First-principles data

r²SCAN gives Ti2NbRu3 (#38) (cell parameters taken from Ti2NbCo3) a calculated Eg of 0.00 eV.
HSE06 gives Gd7Ti8O26 (#1) a calculated Eg of 2.09 eV.
HSE06 gives Rb3NaCu2Cl8 (#12) a calculated Eg of 2.33 eV.
SCAN gives HfSi2GeS8 (#35) a calculated Eg of 0.00 eV.
rev-vdW-DF2 gives In2Al2Ga2Te5Se (#8) a calculated Eg of 0.72 eV.
r²SCAN gives BaLuCuFeO5 (#99) (under uniaxial strain of -0.75% in the [110] direction) (remark: not the ground state) a calculated Eg of 0.00 eV.
r²SCAN gives Cd2ScTaO6 (#14) a calculated Eg of 3.27 eV.
BEEF-vdW gives rock-salt CaTe (Fm-3m) a calculated Eg of 1.77 eV. As measured, it has an optical gap of 4.1 eV.
r²SCAN gives Sr2LuBiO6 (#12) ((010) plane strained biaxially by +0.8%) a calculated Eg of 2.27 eV.
r²SCAN gives Cu2HgSnS4 (#5) a calculated Eg of 0.00 eV. In the lab, Cu2HgSnS4 (I-42m) shows an optical gap of 0.9 eV (at an unstated temperature).
RS-DDH predicts that CS14 (#166) (pressure: 3 GPa) has a calculated Eg of 3.67 eV.
HSE06 predicts that Ga2Se2S (#44) has a calculated Eg of 2.44 eV.
HSE06 predicts that Cs(NH3)OH (#14) has a calculated Eg of 5.86 eV.
r²SCAN gives Pd3Bi4 (#12) a calculated Eg of 0.00 eV.
r²SCAN gives Eu3MnAlS7 (P63) a calculated Eg of 0.00 eV.
HSE06 predicts that SrVF6 (#166) (cell parameters taken from BaVF6) has a calculated Eg of 3.28 eV.
optB88-vdW gives CSe2 (P42/mnm) (at 1 GPa) a calculated Eg of 1.73 eV.
PBEsol predicts that ZrCuGe2 (#129) has a calculated Eg of 0.00 eV.
r²SCAN gives SiS2-type BeCl2 a calculated Eg of 7.19 eV.
B3LYP predicts that double perovskite Sr2YTaO6 has a calculated Eg of 5.77 eV. Experiment gives it an optical gap of 4.7 eV (at room temperature, from the onset of optical absorption).
HSE06 predicts that Sc2GeSe (#123) has a calculated Eg of 0.00 eV.
HSE06 predicts that AuIn2PuO8 (#12) has a calculated Eg of 2.04 eV.
r²SCAN gives ScCuPtSn (#216) a calculated Eg of 0.00 eV.
r²SCAN predicts that Sc2O2(SeO3) (P21/c) has a calculated Eg of 4.69 eV.
HSE06 predicts that C18H24CuN2O16S2 (P-1) has a calculated Eg of 4.22 eV.
rev-vdW-DF2 predicts that a (110)-oriented film of CaY2Ru (around 10 Å in thickness, indices relative to the ordered structure's axes) has a calculated Eg of 0.00 eV.
r²SCAN+rVV10 gives Ra2Cd2P3 (#12) a calculated Eg of 0.40 eV.
vdW-DF3-opt2 predicts that SiC (#65) (pressure: 8 GPa) has a calculated Eg of 0.00 eV. Experimentally, SiC (4H, P63mc) at ambient pressure has a band gap of 3.25 eV (300 K).
HSE06+D3 gives EuCdGeSe4 (#40) a calculated Eg of 1.58 eV. When it is measured, the band gap is 2.25 eV (orthorhombic).
HSE06 predicts that LiSbTeO6 (#163) has a calculated Eg of 4.33 eV.
HSE06 predicts that La2CoGeO6 (#14) has a calculated Eg of 4.38 eV.
r²SCAN+rVV10 predicts that RbAgRuCl6 (C2) has a calculated Eg of 0.20 eV.